| Crystal | Space group | Case | Method | Remark | Result | experimental value |
|---|---|---|---|---|---|---|
| BiPdScSe3 | P21/m, monoclinic | - | r2SCAN+rVV10 | - | volume 22.8 Å³/atom | - |
| BaLa8Ir4 | C2/m, monoclinic | - | r²SCAN | - | electrons per atom (filled shells, Ir 5d) 8.0; band centre from the Fermi level (filled shells, Ir 5d) -2.88 eV | - |
| Ba3Ge2B6O16 | P-1, triclinic | neutral oxygen-site vacancy, Wyckoff 2i, x = 0.29, y = 0.96, z = 0.68, oxygen-rich growth | r²SCAN | - | unrelaxed formation energy 5.20 eV; change of net moment 0.0 μB | - |
| Rb2Ag2CaBr6 | C2/m, monoclinic | - | r2SCAN+rVV10 | - | volume 33.5 Å³/atom | - |
| Bi2Se2Te | R3m | - | DFT-LDA | doubtful: the gap is so narrow that the bands may be crossed or inverted | calculated smallest direct gap 0.143 eV | Bi2Se2Te (alloy, R-3m): band gap = 0.25 eV (ARPES at 10-80 K) |
| Pb2Zn3(PO4)2(TeO3)2 | P21/c, monoclinic | - | r²SCAN | - | mean Bader basin volume (Pb) 21.4 Å³; mean Bader basin volume (Zn) 10.0 Å³; mean Bader basin volume (P) 2.9 Å³; mean Bader basin volume (Te) 17.2 Å³; mean Bader basin volume (O) 14.6 Å³ | - |
| Pd7InAs2Te2 | I4/mmm, tetragonal | - | r²SCAN | - | electrons per atom (filled shells, As 4s) 1.7; band centre from the Fermi level (filled shells, As 4s) -11.45 eV; electrons per atom (filled shells, As 4p) 3.4; band centre from the Fermi level (filled shells, As 4p) -3.73 eV; electrons per atom (filled shells, Te 5s) 1.8; band centre from the Fermi level (filled shells, Te 5s) -11.56 eV | - |
| Ti8AuSn2 | C2/m, monoclinic | - | r²SCAN | - | electrons per atom (filled shells, Sn 5p) 3.3; band centre from the Fermi level (filled shells, Sn 5p) -3.02 eV | - |